AlB2-type CrB2 in P6/mmm by HSE06+D3 → m_spin(Cr) 2.27 Bohr magnetons; vs expt.: ordered moment = 0.5 μB (hexagonal C32 (AlB2-type), single crystal, for Cr, neutron scattering)
mcconnellite (CuCrO2) by rev-vdW-DF2 → m_spin(Cr) 2.30 Bohr magnetons; vs expt.: ordered moment = 2.8 μB (single crystal, for Cr, 5 K, neutron diffraction)